Computed values

Calculations on Re in Fm-3m with PBEsol yield a mean atomic volume of 15 Å³/atom. As measured, Re (P63/mmc) has a volume of 14.71 Å³/atom (diffraction).